Computed values

Crystal; Space group; Case; Functional; V/N [Å³/atom]; experiment
Cr₄BC; I422; ε_biax = +1.6% in the (001) plane; MACE-MPA-0 (machine-learned potential); 9.1; -
FePd2Ag; P4/mmm; -; r2SCAN meta-GGA; 15.0; -
Ga₄Fe₆Si₃Ge₅; Amm2; -; r2SCAN meta-GGA; 13.1; -
Pt₄Ru₅; I4/mmm; uniaxial strain ε = +3% along [110]; rev-vdW-DF2; 14.6; -
Ni₃CaSe₄; P2/m; -; r2SCAN meta-GGA; 18.6; -
Mn₂BeO₈; P3̄m1; -; optB86b-vdW+U; 12.4; -
Ga₁₀Zn₅Se₁₂S₈; I4̄; -; r2SCAN+rVV10; 22.3; -
In2GeTe4; I-42m; -; r2SCAN+rVV10; 35.7; -
NaMo₂P₃O₁₂; C2; -; r2SCAN+U; 13.4; NaMo2P3O12 (R-3c): volume = 13.14 Å³/atom (diffraction)
Hg₅CdTe₆; P3m1; uniaxial strain ε = -0.8% along [0001]; r2SCAN meta-GGA; 35.4; -
CrO; Cccm; -; r2SCAN+U; 11.8; -
VPt7Ge2; I4/mmm; -; DFT (PBEsol); 15.7; -
cubic nickel disulfide; -; -; r2SCAN meta-GGA; 15.4; volume = 15.24 Å³/atom (135 K, diffraction)
Hf3PdZn2; P4mm; -; r2SCAN meta-GGA; 18.0; -
La2CoAg; P21/m; -; r2SCAN meta-GGA; 25.9; -
Ga₂IrCa₈; C2/m; -; r2SCAN meta-GGA; 29.3; -
CoLaB₅O₁₀; P2₁/c; -; r2SCAN+U; 9.4; volume = 9.59 Å³/atom (diffraction)
ZrSeS; P3m1; -; DFT (PBEsol); 23.6; -
Co2AlSi; Fm-3m; +1.6% biaxial strain in the (110) plane; MACE-MPA-0 (machine-learned potential); 11.0; -
InCd₁₅Se₁₆; Im3̄m; -; B3LYP; 24.4; -
HfZr2RuN4; I4/mmm; -; PET-OMat-S (machine-learned potential); 11.6; -
Sb₄Si₃GeS₄; I4̄2m; -; rVV10; 22.2; -
HgCdS₂; I4̄2d; ε_biax = +1% in the (100) plane; SevenNet-0+D3(BJ) (machine-learned potential); 25.8; -
magnesium cyanamide (MgCN₂); R3̄m; -; r2SCAN meta-GGA; 10.9; -